Simulation summary

Within DFT (r2SCAN), Ni3AgO (Pm-3m) is found to have a bulk modulus of 156 GPa. orthorhombic ScInSn (Cmcm) was studied in DFT (r2SCAN), where its bulk modulus equals 68 GPa. triclinic BaSrLaBiO6 (P-1) was studied in DFT (r2SCAN), where its bulk modulus equals 116 GPa. Within DFT (r2SCAN), tetragonal AuAlGeSe4 (I-4) is found to have a bulk modulus of 41 GPa. Within MACE-MPA-0 (machine-learned potential), orthorhombic CoSeS (Pmn21) is found to have a bulk modulus of 125 GPa. Within DFT (r2SCAN), tetragonal LaRuMnSi2 (I-4m2) is found to have a bulk modulus of 120 GPa. Within DFT (r2SCAN), cubic Sc4PtGa12 (Im-3m) is found to have a bulk modulus of 97 GPa. Within DFT (r2SCAN), tetragonal MgBeTe2 (I-42d) is found to have a bulk modulus of 47 GPa. Within DFT (PBEsol), monoclinic Y5HfP6 (C2/m) is found to have a bulk modulus of 101 GPa. tetragonal InAl4N2As3 (I-4m2) was studied in hybrid DFT (HSE06), where its bulk modulus equals 100 GPa. Within DFT (PBEsol), monoclinic Ba2SrMgZn2Se6 (C2/m) is found to have a bulk modulus of 32 GPa. CaTi(PO4)2 (C2/c) was studied in DFT (r2SCAN), where its bulk modulus equals 79 GPa. Within DFT (r2SCAN), orthorhombic Ba2PdAuIn4 (Amm2) is found to have a bulk modulus of 45 GPa. Within DFT (r2SCAN), cubic Ti6AuZn (Pm-3) is found to have a bulk modulus of 129 GPa. Within DFT (r2SCAN), monoclinic Sr3IrC4 (C2/m) is found to have a bulk modulus of 60 GPa. Within DFT (PBEsol), tetragonal ReAlGe (P4/nmm) is found to have a bulk modulus of 205 GPa. tetragonal Ti4NbIn5 (P4/mmm) was studied in DFT (r2SCAN), where its bulk modulus equals 100 GPa. Within r2SCAN+rVV10, rhombohedral MnV2Se4S2 (R3m) is found to have a bulk modulus of 41 GPa. Within r2SCAN+rVV10, (H3O)CdCl3 (Pnma) is found to have a bulk modulus of 16 GPa. Within DFT (r2SCAN), Nb4BSe5 (C2/m) is found to have a bulk modulus of 74 GPa. Within DFT (r2SCAN), SrCuScSe3 (P21/m) is found to have a bulk modulus of 55 GPa. Within DFT (r2SCAN), tetragonal WCr2Ni9 (P4/mmm) is found to have a bulk modulus of 211 GPa. Within DFT (r2SCAN), Ti3MnRh2Ga3 (P-62m) is found to have a bulk modulus of 172 GPa. CuCr4Se8 (F-43m) was studied in DFT (r2SCAN), where its bulk modulus equals 58 GPa. orthorhombic Cs2TlI3 (Immm) was studied in PET-OMAD-S (machine-learned potential), where its bulk modulus equals 11 GPa. IrBiAs (P21/c) was studied in DFT (r2SCAN), where its bulk modulus equals 131 GPa. Within hybrid DFT (HSE06), MnP-type ZrTe (Pnma) is found to have a bulk modulus of 96 GPa. cubic BaAgAsS3 (P213) was studied in DFT (r2SCAN), where its bulk modulus equals 18 GPa. Within DFT (r2SCAN), Sr3Cu2In3 (C2/m) is found to have a bulk modulus of 36 GPa. Within DFT (r2SCAN), monoclinic Sr3InSn3 (C2/m) is found to have a bulk modulus of 37 GPa. When B2O3 (Cmc21) is measured, the bulk modulus is 169 GPa (powder, synchrotron X-ray diffraction in a diamond anvil cell). Within DFT (r2SCAN), beta-B2O3 is found to have a bulk modulus of 174 GPa. monoclinic Mg2AgGa2Al2 (C2/m) was studied in DFT (r2SCAN), where its bulk modulus equals 57 GPa.